Task: estimate the r2SCAN result for intermetallic OsGa3 in P42/mnm.
Answer: energy of formation -0.29 eV per atom
Measurements on OsGa3 (P42/mnm) find a formation enthalpy of -110 kJ/mol (298 K, direct synthesis calorimetry).

Q: What does r2SCAN give for intermetallic Zr2Pd3Au in P4mm?
A: The wavelength (dip in reflectance) is 670 nm and the reflectance (dip in reflectance) is 35 %.

Task: estimate the r2SCAN result for Ga4SnO8 in C2/m.
Answer: bulk over shear modulus 2.27, longitudinal sound speed 6.71 km/s, transverse sound speed 3.53 km/s, mean sound speed 3.95 km/s, Debye temperature 520 K and minimum lattice thermal conductivity 1.5 W/(m K)

Q: What does HSE06 give for intermetallic Mo4Rh3Pt in Fmm2?
A: The density of states within about 0.2 eV of the Fermi level is 0.471 states/eV per atom.

Q: What does r2SCAN give for intermetallic NbCoRuIn in F-43m?
A: The volume is 15.4 Å³ per atom.

Task: estimate the HSE06 + spin-orbit coupling result for the AlxGa1−xN (x = 0.1875)/AlxGa1−xN (x = 0.8125) interface grown on GaN(0001).
Answer: electron barrier from the first layer into the second 0.802 eV, computed first layer's gap 3.572 eV and computed second layer's gap 4.669 eV

Q: What does PBEsol give for Sc3Zr in P4/mmm (remark: without LO-TO splitting)?
A: The top optical phonon is 190 cm⁻¹.

Task: estimate the r2SCAN+D3(BJ) result for bismuthinite (Bi2S3) in Pnma (+1.2% shear strain between [010] and [100]).
Answer: lowest optical phonon at the zone centre (negative if imaginary) 18.77 cm⁻¹

Task: estimate the r2SCAN+SOC result for the (110) surface of Sc3Ir2Ga4 in C2/m (7.8 Å film).
Answer: density of states within about 0.2 eV of the Fermi level 0.621 states/eV per atom

Task: estimate the r2SCAN+rVV10 result for KWSbO6 in Ima2.
Answer: density 5.40 g/cm³, energy above competing phases -16 meV/atom and cohesive energy 5.35 eV/atom
Experiment gives KWSbO6 (pyrochlore-related, Fd-3m) a density of 5.4886 g/cm³ (powder, calculated from X-ray cell).

Task: estimate the r2SCAN result for intermetallic ZrRh in Pnma.
Answer: elastic constant (C44) 52.3 GPa, elastic constant (C55) 53.0 GPa and elastic constant (C66) 66.3 GPa

Task: estimate the r2SCAN+rVV10 with HSE06 band edges result for F replacing Te in Rb5LiO2Te in P4/mmm (at the chemical potential limit most favorable to the defect) (remark: further charges may be stable).
Answer: formation energy with Fermi level at valence band top (charge +1) -0.60 eV and formation energy with Fermi level at valence band top (charge -1) 3.74 eV

Task: estimate the r2SCAN + spin-orbit coupling result for electrons in Sr3Ga2As4 in C2/c (remark: The undoped crystal's own electrons and holes change the coefficient by 10 μV/K or more up to 10¹⁸ per cm³ at 900 K, and the second set's often at heavier doping and lower temperature too. Those values hang on the gap, and on giving electrons and holes the same relaxation time. r2SCAN usually makes a gap too narrow. HSE06 gives these bands a gap of 1.31 eV).
Answer: highest power factor over relaxation time (with a coefficient of at least 100 microvolt per K, 300 K) 6.4 ×10¹⁰ W/(m K² s)

Q: What does MACE-MPA-0 (machine-learned potential) give for BaAuGe3 in I4mm?
A: The bulk modulus is 61 GPa.

Task: estimate the r2SCAN result for the (100) surface of In4GaAs2Sb3 in I-4m2 (8.9 Å film).
Answer: surface ionization energy 4.71 eV

Task: estimate the r2SCAN+U result for Rb2NaMnF6 in I4/mmm.
Answer: electron density of states mass 5.6 m_e, effective density of conduction states at 300 K 3.3e+20 per cm³, distance to the conduction bottom of the other spin 2.11 eV, hole mass 11 m_e, hole density of states mass 7.0 m_e and effective density of valence states at 300 K 4.6e+20 per cm³

Task: estimate the PET-OMat-S (machine-learned potential) result for CdZnSSe in P-4m2.
Answer: energy of formation -0.68 eV per atom

Task: estimate the r2SCAN result for intermetallic La6AlBi in P4/mmm.
Answer: lattice constant a 5.029 Å and lattice constant c 10.08 Å

Q: What does HSE06 give for intermetallic SrErIr4 in F-43m (remark: doubtful: the run may have ended in a false, metastable or unconverged electronic or spin state)?
A: The net moment is 0.42 μB per atom.

Task: estimate the r2SCAN result for Sr2Rh4AgSn3 in P-4m2.
Answer: reflectance (450 nm) 50 %, reflectance (550 nm) 53 %, reflectance (633 nm) 54 % and reflectance (650 nm) 55 %

Task: estimate the r2SCAN result for the hafnium zirconium tin carbide HfZrSnC in P63mc.
Answer: absorption of a small sphere in water (400 to 700 nm) 13 μm²/μm³ and absorption of a small sphere in water (700 to 1350 nm) 6.8 μm²/μm³

Q: What does r2SCAN give for the (10-10) surface of gadolinium zinc aluminum sulfide Gd3ZnAlS7 in P63 (terminated by half a plane of Zn over S)?
A: The moment within spheres of topmost atoms (Gd) is 6.96 μB.

Task: estimate the r2SCAN+rVV10 result for AlB2-type ScB2.
Answer: energy of formation -0.92 eV per atom
In experiments on it, the formation enthalpy is -63.3 kcal/mol (298 K).

Q: What does r2SCAN+rVV10 give for NiSi2(111)/VNi3(112)?
A: The work of separation is 3.84 J/m², the shortest distance across is 2.13 Å and the contact potential is -0.580 eV.